First-principles data

Within r2SCAN, Li7Ba2CuN4 [Imm2] is found to have an electron density of states mass of 1.6 m_e, an effective density of conduction states at 300 K of 4.9e+19 per cm³, a distance to the next conduction band of 0.01 eV, a hole mass of 1.6 m_e, a hole density of states mass of 4.6 m_e and an effective density of valence states at 300 K of 2.5e+20 per cm³.
tetragonal Hf₄TaZn₃ [#123] was studied in r2SCAN, where its resistivity times mean free path along worst axis equals 93.1 ×10⁻¹⁶ Ω m².
rhombohedral BaIr₂Co [#160] was studied in PBEsol, where its lowest optical phonon at the zone centre (negative if imaginary) equals 49.06 cm⁻¹.
Within r2SCAN, Be incorporated on the Ga sublattice next to Cd incorporated on the Ga sublattice in wurtzite gallium mononitride (remark: the host may rearrange around Be_Ga–Cd_Ga(+1)) is found to have a binding energy (positive if they attract) (Be_Ga(0) + Cd_Ga(+1) → Be_Ga–Cd_Ga(+1)) of -0.02 eV.
BaLa2TeO7 [P21/c] was studied in r2SCAN, where its electrons per atom (filled shells, Te 5s) equals 0.7, its band centre from the valence band top (filled shells, Te 5s) equals -8.61 eV, its electrons per atom (filled shells, Te 5p) equals 1.2, its band centre from the valence band top (filled shells, Te 5p) equals -4.77 eV, its electrons per atom (filled shells, O 2p) equals 4.9 and its band centre from the valence band top (filled shells, O 2p) equals -1.69 eV.
Within r2SCAN, tetragonal Hf₂FeCu [#123] is found to have a lowest optical phonon at the zone centre (negative if imaginary) of 81.51 cm⁻¹.
SrAgZnGe2 [I-4m2] was studied in r2SCAN, where its resistivity times mean free path along worst axis equals 22.8 ×10⁻¹⁶ Ω m².
Within HSE06, tetragonal silicon ditelluride [#122] is found to have a calculated band gap of 1.8 eV.
monoclinic CrVF₅ [#15] was studied in r2SCAN+U, where its electron density of states mass equals 35 m_e, its effective density of conduction states at 300 K equals 5.1e+21 per cm³, its distance to the next conduction band of its spin equals 0.00 eV, its hole mass equals 7.0 m_e, its hole density of states mass equals 9.7 m_e and its effective density of valence states at 300 K equals 7.6e+20 per cm³.
CB electrons in rhombohedral RbLuS₂ [#166] was studied in r2SCAN with spin–orbit coupling, where its Seebeck coefficient at 300 K (doping 1e+18 per cm³) equals -525 μV/K, its Seebeck coefficient at 300 K (doping 1e+19 per cm³) equals -329 μV/K, its Seebeck coefficient at 300 K (doping 1e+20 per cm³) equals -148 μV/K and its Seebeck coefficient at 300 K (doping 1e+21 per cm³) equals -40 μV/K.
Within r2SCAN+rVV10, rhombohedral KLiAl₂Cl₈ [#148] is found to have a mean Bader charge (K) of 0.90 e, a mean Bader charge (Li) of 0.92 e, a mean Bader charge (Al) of 2.46 e and a mean Bader charge (Cl) of -0.84 e.
orthorhombic TiVB₃ [#63] was studied in r2SCAN, where its permittivity at 633 nm (ε1) equals 2.4 and its permittivity at 633 nm (ε2) equals 22.
Within r2SCAN, rhombohedral CdLa₂SiO₆ [#148] is found to have a volume of 12 Å³ per atom.
Within PET-OMat-S (machine-learned potential), orthorhombic NiAgAl [#63] (lattice parameters set to NiCuAl values) (remark: doubtful: it relaxed to a cell whose proportions differ from the given one's by over 8%) is found to have a lowest optical phonon at the zone centre (negative if imaginary) of 63.47 cm⁻¹.
tetragonal Mg₈Zn [#139] was studied in r2SCAN, where its unscreened plasma energy of free electrons equals 7.77 eV, its least unscreened plasma energy over polarisations equals 7.66 eV, its lowest plasmon equals 11.06 eV, its plasmonic quality −ε1/ε2 at 633 nm equals 3.5, its sunlight absorbed by an opaque piece equals 9 % and its daylight through a 10 nm film equals 23 %.
tetragonal AlVMoO₆ [#102] (temperature: 300 K) was studied in r2SCAN+U, where its lattice thermal conductivity equals 7.1 W/(m K), its isotopically pure lattice thermal conductivity equals 7.2 W/(m K), its lattice thermal conductivity in 100 nm grains equals 5.0 W/(m K), its lattice thermal diffusivity equals 2.4 mm²/s, its isochoric heat capacity equals 2.99 MJ/(m³ K) and its heat capacity weighted anharmonic linewidth percent of frequency equals 3.3.
AgScTe2 [P3m1] was studied in HSE06, where its calculated band gap equals 1.3 eV.
Within r2SCAN+U, BaCaNiF6 [P-31c] is found to have a volume of 17 Å³ per atom.
LiSn(PO4)(OH) [P-1] was studied in r2SCAN, where its electron effective mass equals 1.10 electron masses.
Within r2SCAN with HSE06 band edges, interstitial H in monazite-type strontium selenate is found to have a transition level above valence band (+1/0) of 3.39 eV, a transition level below conduction band (+1/0) of 2.57 eV, a transition level above valence band (0/-1) of 3.46 eV and a transition level below conduction band (0/-1) of 2.50 eV.
cubic Ca₂PdAg [#225] was studied in r2SCAN, where its states at the Fermi level equals 0.47 per eV per atom.
In experiments on HgSe (F-43m), the density is 8.25 g/cm³ (300 K) and the cohesive energy is 1.82 eV per atom (298 K). zinc-blende HgSe [F-43m] was studied in r2SCAN+rVV10, where its density equals 8.00 g/cm³, its energy above competing phases equals 24 meV/atom, its cohesive energy equals 1.95 eV/atom and its states at Fermi level equals 0.01 per eV per atom.
hexagonal AgTa₄S₈ [#194] was studied in HSE06, where its calculated band gap equals 0.0 eV.
Within r2SCAN, F incorporated on the O sublattice next to interstitial H in monoclinic zirconium(IV) oxide (remark: at or just beyond a band edge in HSE06) is found to have a transition level above valence band (0/-2) of 4.52 eV.
Experimentally, unstrained Co0.25Pt0.75 (Pm-3m) has a saturation moment per atom of 0.61 μB. Within PBEsol, CoPt3 [C2/m] (+3.6% biaxial strain in the (001) plane) is found to have a magnetic moment of 0.7 μB per atom.
Ca3AlAs3 [Pnma] was studied in r2SCAN, where its formation energy equals -1.3 eV per atom.
Within HSE06, hexagonal LaCeH₂Se₂ [#187] is found to have a calculated band gap of 2.6 eV.
hexagonal MoTaAlC [#187] was studied in LAK, where its density of states within about 0.2 eV of the Fermi level equals 0.385 states/eV per atom.
Within HSE06, orthorhombic CaCu₂O₄ [#57] is found to have a calculated least direct gap of 2.20 eV and a calculated band gap with spin-orbit coupling of 2.15 eV.
Within r2SCAN+rVV10, triclinic C₂₄H₃₀S₂Se₄ [#2] is found to have a formation energy of 0.0 eV per atom.
Within r2SCAN, Pd12Bi3Sb [P4/mmm] is found to have a volume of 17 Å³ per atom.
monoclinic strontium orthogermanate [#14] was studied in DD-RSH-CAM with spin-orbit coupling, where its calculated excess of the least direct gap over the band gap by DD-RSH-CAM equals 0.00 eV.